TiPd5Sn intermetallic in #123 by DFT-r2SCAN -> field gradient Vzz (Ti) -0.32 ×10²¹ V/m², field gradient's asymmetry (Ti) 0.00, quadrupole coupling size (Ti) 1.93 MHz, highest NQR line (Ti) 0.413 MHz, field gradient Vzz (Sn) -7.98 ×10²¹ V/m², field gradient's asymmetry (Sn) 0.00
scandium bismuth telluride (Sc3Bi2Te) in #12, (10-1) face by r2SCAN+rVV10 -> work function 3.71 eV
L10 iron palladium by DFT-r2SCAN -> largest atomic moment 3.27 μB, magnetisation 1.49 T, size of the spin polarisation at Fermi level 59 %, lead of parallel spins over the best other order 88 meV per magnetic atom [experimental value: ordered moment = 3.01 μB (for Fe, extrapolated from room temperature to 0 K, by neutron diffraction); FePd (tetragonal, P4/mmm): saturation magnetisation = 1.39 T]
cobalt digermanide in #140 by DFT-r2SCAN -> highest mode slope 4.7 cm-1/GPa, highest mode Gruneisen parameter 2.06, least Gruneisen parameter of modes from 50 cm-1 1.0, bulk modulus 141 GPa
Sc2ZrRh in P4/mmm by DFT-r2SCAN -> reflectance (450 nm) 52 %, reflectance (550 nm) 54 %, reflectance (633 nm) 54 %, reflectance (650 nm) 53 %
Al4C2SeS in I-4, (112) surface by DFT-r2SCAN (remark: may be polar) -> surface energy 2.01 J/m2
Li2AlVO4 in P-1 by r2SCAN+U -> electron effective mass 16.00 m_e
Y5AuGa2 intermetallic in #140 by DFT-r2SCAN -> permittivity at 633 nm (ε1) -7.6, permittivity at 633 nm (ε2) 13
thorium ruthenium boride (ThRu3B2) in #191 by DFT-r2SCAN -> colour CIELAB (L*) 76, colour CIELAB (a*) -2, colour CIELAB (b*) 4, colour CIELAB (C*) 4
Cu2InGe in P21/m by DFT-r2SCAN (remark: metallic, and in good metals electrons carry most of the heat) -> bulk over shear modulus 3.12, longitudinal sound speed 3.80 km/s, transverse sound speed 1.80 km/s, mean sound speed 2.03 km/s, Debye temperature 237 K, minimum lattice thermal conductivity 0.63 W/(m K)
CaLa2F8 in C2/m by DFT-r2SCAN -> electrons per atom (filled shells, La 5d) 0.9, band centre from the valence band top (filled shells, La 5d) -2.14 eV, electrons per atom (filled shells, La 4f) 0.2, band centre from the valence band top (filled shells, La 4f) -1.36 eV, electrons per atom (filled shells, F 2p) 5.6, band centre from the valence band top (filled shells, F 2p) -1.33 eV
Na3Sb(0001) (P63/mmc) on MgTiO3(0001) (R-3) by r2SCAN+rVV10 with HSE06 band edges -> valence offset (film less substrate) 4.04 eV, conduction offset (film less substrate) -0.338 eV